Calculated properties

Crystal; Symmetry; Case; experiment; Method; Remark; Result
Ag1 Cu2 Sn4; -; (10-11)-oriented film, ~7 Å thick, indexed on the ordered crystal's axes; -; optPBE-vdW; -; work function Φ 4.32 eV
O10 P2 Sr1 V2; Fdd2; -; -; r²SCAN+U; -; "G-modulus 66.8 GPa; modulus of elasticity in tension 168 GPa; Poisson's ratio σ 0.26; volumetric mass density 3.96 g/cm3; incompressibility K 114 GPa; A^U 0.65"
MgHf3Rh4; R-3m; -; -; r2SCAN meta-GGA; -; (ρλ)_max (worst transport axis) 10.0 ×10⁻¹⁶ Ω m²
NdCoGe; P4/nmm; -; -; r2SCAN meta-GGA; -; "average net Bader charge per Nd atom 1.36 e; average net Bader charge per Co atom -0.29 e; average net Bader charge per Ge atom -1.07 e"
Ti2MoFe5B2; P4/mbm; -; -; r2SCAN meta-GGA; -; "intraband plasma frequency 1.02 eV; r.m.s. Fermi speed 2.29 ×10⁵ m/s; electrical resistivity times electron MFP 113 ×10⁻¹⁶ Ω m²; minimum unscreened plasma frequency 0.96 eV; ħω_p (max) 1.05 eV; ρ0λ along the best axis 106 ×10⁻¹⁶ Ω m²"
Co1 P3 Si3; P21; -; -; r2SCAN meta-GGA; -; elastic stiffness constant C46 -2.7 GPa
Ca1 O6 Pd1 Se1; P312; -; -; r2SCAN meta-GGA; -; "root mean square atomic displacement (O, ∥ c, 298 K) 0.088 Å; rms displacement of O perpendicular to c at 298 K 0.077 Å"
GeBi2Te4; R3m; R3m order with 30% unlike pairs; GeBi2Te4 (R-3m): formation enthalpy -149.8 kJ/mol (powder, 298 K, EMF of concentration cells); rev-vdW-DF2; -; formation energy -0.18 eV atom⁻¹
La1 Ru1 Sn1; -; (001)-oriented film, film thickness ~10 Å, plane indexed on the ordered lattice, Ce replacing the outermost La atoms; -; r2SCAN meta-GGA; -; density of states within about 0.2 eV of the Fermi energy 0.870 states/eV per atom
stannite Ag2CdSnS4; -; holes; -; r²SCAN+SOC; The undoped crystal's own electrons and holes change the coefficient by 10 μV/K or more up to 10¹⁸ per cm³ at 600 K and up to 10¹⁹ at 900 K, and the second set's often at heavier doping and lower temperature too. Those values, of which some even have their sign reversed, hang on the gap, and on giving electrons and holes the same relaxation time. r2SCAN usually makes a gap too narrow. HSE06 gives these bands a gap of 1.31 eV; peak relaxation-time-normalized power factor at 300 K with S at least 100 μV K⁻¹ in absolute value 11 ×10¹⁰ W/(m K² s)
Al5 Mo1 (10-11); R-3c; outermost layer Al, subsurface Mo; -; r2SCAN meta-GGA; -; work function Φ 4.29 eV
Ba2 F2 O1 Se2 V2; I4/mmm; ε_[100] = -1.5%, uniaxial; -; r2SCAN meta-GGA; "not the ground state; without LO-TO splitting"; maximum zone-center phonon frequency (no LO-TO splitting) 402 cm⁻¹
orthorhombic LaBO3; -; -; -; r2SCAN meta-GGA; -; B0 113 GPa
Bi2 Br1 Nd1 O4; P4/mmm; Nd-on-Bi antisite defect; -; r²SCAN with HSE06 band edges; Its formation energy is below zero at every Fermi level, so either the crystal takes up this defect in bulk, or a competing phase that would limit it isn't listed; "number of unpaired electrons outside 4f shells in charge state +3 1; number of unpaired electrons outside 4f shells in charge state +2 0.00; number of unpaired electrons outside 4f shells in charge state 0 0.00"
B3 BeTe(110) deposited on cubic SrTiO3(100), coincidence cell 4; -; -; -; r²SCAN+rVV10; -; "work of separation per unit area 0.491 J/m2; shortest distance across the interface 1.55 Å; interfacial dipole shift 1.10 eV"
B12 Mg1 Sr1; P4/mmm; -; -; r2SCAN meta-GGA; -; formation energy -0.28 eV atom⁻¹
Ce1 Ni3 Rb2 S6; Fmmm; -; -; r2SCAN meta-GGA; -; "centroid of the occupied Ni 3d PDOS (E_VBM = 0) -1.45 eV; S 3p orbital occupancy per atom 4.7; centroid of the occupied S 3p PDOS (E_VBM = 0) -2.97 eV"
In3 N1 Sb2; I-4m2; -; -; TM; -; cell volume per atom 26.8 Å³ per atom
F2 O1 Pu1; C2/c; -; -; r2SCAN meta-GGA; -; "Pu magnetic moment 3.57 μ_B; O magnetic moment -0.07 μ_B"
Cu1 Sc1 Se3 Sr1; P21/m; Se-site F, lattice site 2e (0.55, 0.25, 0.84), growth environment where the defect forms most readily; -; r²SCAN with HSE06 band edges; -; formation energy (EF = Eg/2) 1.69 eV
hexagonal AlN(11-20) deposited on trigonal Si3N4(10-10); -; -; -; r²SCAN+rVV10; -; "work of separation per unit area 2.51 J/m2; shortest distance across the interface 1.52 Å; interfacial dipole shift -2.14 eV"
Br1 Cl7 Pu3; P3m1; -; -; r²SCAN+rVV10; -; "monolayer thickness between outermost atomic centers 3.19 Å; bulk interlayer spacing 5.89 Å; d_min (interlayer, atom to atom) 3.66 Å"
Co2RhGa4; I4/mmm; -; -; r2SCAN meta-GGA; -; "intraband plasma frequency 4.73 eV; r.m.s. Fermi speed 5.73 ×10⁵ m/s; electrical resistivity times electron MFP 13.6 ×10⁻¹⁶ Ω m²; minimum unscreened plasma frequency 4.10 eV; ħω_p (max) 5.02 eV; ρ0λ along the best axis 12.0 ×10⁻¹⁶ Ω m²"
Ti-terminated Ti2SC(0001)/Pb(111) interface; -; -; -; r²SCAN+rVV10; -; "interface separation energy 2.75 J/m2; work of adhesion (capped at twice the metal surface energy) 0.931 J/m2; contact angle θ 0 deg; interface spacing 2.41 Å"